DFT-PBEsol run on CsBeBr3 (Cmc21), (010) surface, 7.1 Å film finished: conduction band minimum below the vacuum level = 1.58 eV
DFT (r2SCAN) run on RbBa(NH2)3 (C2/c) finished: shear modulus G = 9.0 GPa, modulus of elasticity = 23.0 GPa, ν = 0.28, density = 2.99 g/cc, bulk modulus = 16.2 GPa, Ranganathan–Ostoja-Starzewski anisotropy index = 1.1
DFT (r2SCAN) run on Ga5Pt2Sc4 (P2/m, monoclinic) finished: stiffness matrix element C11 = 193 GPa, stiffness matrix element C12 = 58.3 GPa, stiffness matrix element C13 = 72.5 GPa, stiffness matrix element C22 = 112 GPa, stiffness matrix element C23 = 71.5 GPa, stiffness matrix element C33 = 183 GPa
DFT (r2SCAN) run on Y2Sr3Ge3O12 (Ia-3d, cubic) finished: m*_DOS (electrons) = 0.42 mₑ, NC (300 K) = 6.9e+18 cm^-3, CB1–CB2 separation = 1.63 eV, effective mass (holes) = 4.2 mₑ, hole density-of-states effective mass = 6.9 mₑ, effective valence band density of states (300 K) = 4.6e+20 cm^-3
r2SCAN with spin–orbit coupling run on NbScMg2N4 (P2/m, monoclinic), electron transport (remark: The undoped crystal's own electrons and holes change the coefficient by 10 μV/K or more up to 10¹⁸ per cm³ at 600 K and up to 10¹⁹ at 900 K, and the second set's often at heavier doping and lower temperature too. Those values hang on the gap, and on giving electrons and holes the same relaxation time. r2SCAN usually makes a gap too narrow. HSE06 gives these bands a gap of 1.08 eV) finished: absolute Seebeck coefficient S(T = 300 K) at doping level N = 1e+18 cm⁻³ = -381 uV/K, absolute Seebeck coefficient S(T = 300 K) at doping level N = 1e+19 cm⁻³ = -195 uV/K, absolute Seebeck coefficient S(T = 300 K) at doping level N = 1e+20 cm⁻³ = -68 uV/K
r2SCAN+rVV10 run on Si18.2B15.6Al2.5O63.6 glass (remark: a learned potential made the glass) finished: density = 2.023 g/cc, modulus of elasticity = 43.0 GPa, average coordination number of the cations = 3.57, avg. bond length = 1.535 Å, formation energy per atom (E_form) = -2.79 eV per atom
hybrid DFT (HSE06) run on In2O3 (P63/mmc, hexagonal) finished: theoretical Eg^dir = 2.668 eV [measured: In2O3 (cubic bixbyite, Ia-3): band gap 2.7 eV (single crystal, photoemission)]
DFT (r2SCAN) run on Ni4SnAs3 (Imm2) finished: stiffness matrix element C11 = 214 GPa, stiffness matrix element C12 = 104 GPa, stiffness matrix element C13 = 112 GPa, stiffness matrix element C22 = 209 GPa, stiffness matrix element C23 = 111 GPa, stiffness matrix element C33 = 205 GPa
MACE-MPA-0+D3(BJ) (machine-learned potential) run on SiP2O6F2 (P-3, trigonal), under biaxial strain of -1.5% in the (0001) plane finished: volume = 12.2 Å³ per atom
r2SCAN+rVV10 run on SnZnSrSe4 (Ama2, orthorhombic) finished: stiffness matrix element C44 = 26.0 GPa, stiffness matrix element C55 = 16.6 GPa, stiffness matrix element C66 = 13.6 GPa
DFT (r2SCAN) run on Zn2LaSi2 (P4/nmm, tetragonal) finished: Zn–Si nearest-neighbor distance = 2.42 Å, La–Si nearest-neighbor distance = 3.27 Å
DFT (r2SCAN) run on MoRu6Co (Cmm2), +0.8% uniaxial strain along [010] finished: volume = 13.5 Å³ per atom
HSE06 with spin–orbit coupling run on LiYMo2O8 (P-1), holes (remark: The holes are so heavy that they may hop rather than move in bands, which the calculation assumes) finished: (PF/τ)_max (300 K) = 13 ×10¹⁰ W/(m K² s), (PF/τ)_max (600 K) = 20 ×10¹⁰ W/(m K² s), (PF/τ)_max (900 K) = 22 ×10¹⁰ W/(m K² s)
r2SCAN+rVV10 run on CsPO2S (P-1, triclinic) finished: O a-axis RMS displacement at 298 K = 0.150 Å, root-mean-square displacement of oxygen atoms along b at 298 K = 0.171 Å, 298 K rms displacement ⟨u_c²⟩^(1/2) of oxygen atoms = 0.167 Å, S a-axis RMS displacement at 298 K = 0.204 Å, root-mean-square displacement of sulfur atoms along b at 298 K = 0.159 Å, 298 K rms displacement ⟨u_c²⟩^(1/2) of sulfur atoms = 0.170 Å
r2SCAN shifted to the HSE06 gap run on V2EuBa2O8 (R-3m, rhombohedral) finished: refractive index for 589 nm light polarised normal to the c axis = 2.56, index of refraction along c at a wavelength of 589 nm = 2.30
r2SCAN+U run on Ba5Cr3O13 (P21) finished: effective valence band density of states (300 K) = 8.4e+20 cm^-3, ΔE to next VB (same spin) = 0.00 eV, absolute energy difference between the majority- and minority-spin VBMs = 0.75 eV
DFT (r2SCAN) run on MgZnO2 (Cm) finished: d_min(Zn–first shell) = 1.968 Å, first-shell Zn bond distance (max.) = 1.997 Å
r2SCAN+rVV10 run on MoSnS2Se2 (P1, triclinic), Sb incorporated on the S sublattice (site 1 of 4), 1-in-12 replacement finished: DOS near EF (about ±0.4 eV) = 0.304 states/eV per atom
r2SCAN+U run on KSrFeCmO6 (F-43m, cubic) finished: D(EF) = 0.040 per eV per atom
DFT (r2SCAN) run on amorphous Si3N4, Ta on Si's site, mean over sites, Fermi level at the valence band's top, against bcc Ta and Si (remark: the same calculation in HSE06 failed its lab check in oxides; a learned potential made the glass) finished: E_form for charge state +1 = -0.02 eV, E_form for charge state 0 = 1.79 eV, E_form for charge state -1 = 3.55 eV
AM05 run on SnZn2Mg2SiO8 (C2/m, monoclinic) (remark: doubtful: it includes the strain energy of another functional's geometry) finished: enthalpy of formation = -2.07 eV per atom
HSE06 with spin–orbit coupling run on Al0.75Ga0.25N/In0.0625Ga0.9375N on GaN(0001) (remark: this method failed a lab check: barrier for holes) finished: valence band step from In0.0625Ga0.9375N to Al0.75Ga0.25N = -0.506 eV
DFT (r2SCAN) run on CuSc3N (Imma, orthorhombic) finished: real part of the relative permittivity at 633 nm = 5.5, imaginary relative permittivity (2nk) at 633 nm = 13
DFT (r2SCAN) run on MgAl3 (R-3m), (10-14) surface finished: surface energy σ = 0.72 J/m2
HSE06 with spin–orbit coupling run on CaRh2Si2 (I4/mmm), holes finished: (PF/τ)_max (300 K) = 0.032 ×10¹⁰ W/(m K² s), (PF/τ)_max (600 K) = 0.14 ×10¹⁰ W/(m K² s), (PF/τ)_max (900 K) = 0.33 ×10¹⁰ W/(m K² s)
hybrid DFT (HSE06) run on Sn2Pt9Hf (P4/mmm, tetragonal), neutral antisite Hf on the Pt sublattice (site 2 of 4), 24-atom simulation cell finished: DOS near EF (about ±0.4 eV) = 0.260 states/eV per atom
DFT-PBEsol run on Zn2Ni3CoSc6 (I4mm, tetragonal), +1.6% equibiaxial strain in (001), other strain components zero finished: lowest zone-center optical phonon frequency (negative if imaginary) = 71.21 cm-1
hybrid DFT (HSE06) run on Zr2CSb (P63/mmc, hexagonal) finished: DOS near EF (about ±0.2 eV) = 0.426 states/eV per atom
r2SCAN+U+rVV10 run on NaV3Br8 (R-3m) finished: monolayer thickness excluding van der Waals radii = 2.96 Å, lattice strain on going from bulk to free-standing monolayer = 0.0 %, bulk layer spacing d = 6.14 Å, shortest interlayer contact = 3.83 Å
PET-OMat-S (machine-learned potential) run on L12 Pd3Ti (311), t_film = 3.5 Å finished: surface energy σ = 1.86 J/m2
DFT (r2SCAN) run on CrLaO4F (C2/m, monoclinic) finished: mh at 7° to [001] = 3.3 mₑ, hole effective mass at 7° from the normal to the bc plane = 9.9 mₑ, hole effective mass along b = 47 mₑ
DFT (r2SCAN) run on Pu2GaBa3O9 (P-3m1, trigonal) finished: enthalpy of formation = -3.03 eV per atom